Computed values

Compound & Symmetry & System & Theory & Remark & Result & observed \\
\hline
YRhPtSi$_2$ & P4/nmm & - & DFT (r2SCAN) & - & average Bader volume of Y 14.6 Å³; average Bader volume of Rh 19.6 Å³; average Bader volume of Pt 25.5 Å³; average Bader volume of Si 12.0 Å³ & - \\
Tl$_2$MnSnTe$_4$ & I$\bar{4}$2m & - & DFT (r2SCAN) & - & lattice parameter along the a axis 8.647 angstrom; lattice parameter c 7.129 angstrom; ρ 6.809 g/cm^3; mean NN distance 2.978 angstrom & a = 8.45 Å \\
Zr$_3$TiN$_4$ & Pm$\bar{3}$m & - & DFT (r2SCAN) & - & scattering efficiency of the most intense Raman band 0 ×10⁻⁹ per cm per sr; total Raman scattering efficiency S 0 ×10⁻⁹ per cm per sr & - \\
amorphous Al56Ca25Ge19 oxide & - & - & r2SCAN+rVV10 & a learned potential made the glass & mass density 3.319 g/cm^3; tensile modulus 97.223 GPa; average cation coordination 4.838; bond length averaged over all bonds 1.997 angstrom; energy of formation from the elements -2.943 eV atom⁻¹ & - \\
Ba$_3$Ga$_2$N$_4$ & Pnna & T = 300 K & DFT (r2SCAN) & - & third-order force as a percentage of the second-order force for classical thermal displacements 18; percent of heat-carrying phonon scattering due to four-phonon processes 7; percentage of κ$_{lat}$ carried by phonon coherences 19 & - \\
NbMoTe$_4$ & P$\bar{3}$m1 & (0001) biaxial strain, ε = +2% & DFT (r2SCAN) & - & DOS near E$_F$ (about ±0.4 eV) 0.429 states/eV per atom & - \\
C$_{13}$H$_{10}$N$_2$O$_8$ & P$\bar{1}$ & - & r2SCAN+rVV10 & - & nearest-neighbour H–N distance 1.02 angstrom; nearest-neighbour H–O distance 1.02 angstrom; nearest-neighbour C–H distance 1.07 angstrom; nearest-neighbour C–O distance 1.22 angstrom; C–C nearest-neighbor distance 1.36 angstrom & - \\
NbVMo & Imma & - & DFT (r2SCAN) & - & N(E$_F$) 0.46 per eV per atom & - \\